First-principles data

When Cr1 F6 Ge1 In1 (P3) (+0.75% axial strain in the [11-20] direction) is calculated with rVV10, the a-axis lattice constant is 5.699 Å, the crystallographic density D$_x$ is 3.984 g/cm3, the ⟨d$_{NN}$⟩ is 2.011 Å and the mean strain normal to the load axis is -0.366 %.
Experimentally, Cr5 K1 S8 (C2/m) has a volume of 18.20 Å³/atom (diffraction). We ran r2SCAN meta-GGA on Cr5 K1 S8 (C2/m) and found that its atomic volume is 18.6 Å3/atom.
We ran r2SCAN+rVV10 on Al3 Mn1 (I4/mmm) and found that its bulk modulus is 83 GPa.
We ran r2SCAN meta-GGA on Ni6GaAl (P4/mmm) and found that its magnitude of the Al quadrupole coupling constant is 0.285 MHz and its position of the highest-frequency peak in the aluminum NQR spectrum is 0.085 MHz.
We ran PET-OMat-S (machine-learned potential) on K2AgTlI4 (P2/m) and found that its lowest q = 0 optical phonon frequency ν$_{opt}$ (minus sign if imaginary) is -36.18 cm⁻¹.
When the (0001) facet of Bi2 Se3 (R-3m) is calculated with r2SCAN+rVV10, the surface IP is 5.89 eV.
We ran r2SCAN with HSE06 band edges on an Er$_3$Si$_5$ contact on Si(001), with interfacial Ga (remark: this method failed its lab check; 4f levels left out) and found that its barrier height Φ$_{Bn}$ is 0.19 eV and its barrier height Φ$_{Bp}$ is 0.93 eV.
We ran GW (G₀W₀@r2SCAN) on Ag1 Te2 Y1 (P-42$_1$m) and found that its computed band gap is 1.66 eV.
We ran r2SCAN+rVV10 on Be1 Cs1 Lu1 Se3 (Cmcm) and found that its m*$_h$,a is 0.23 mₑ, its effective mass of holes in the c direction is 2.2 mₑ and its hole effective mass along the b axis is 6.0 mₑ.
We ran r2SCAN meta-GGA on the (11-20) surface of Zr3TiSn4O12 (R3m) and found that its surface energy is 1.48 J/m^2.
When Sr2FeZrO6 (Fm-3m) is calculated with r2SCAN meta-GGA, the Néel temperature is 348 K, the mean-field ordering temperature is 468 K, the Weiss temperature is 350 K, the energy width of the spin-wave spectrum is 118 meV and the spin-wave velocity along the fastest direction is 16 km s⁻¹.
We ran r2SCAN meta-GGA on Co2 Ge1 La6 (Immm) and found that its computed band gap is 0.00 eV.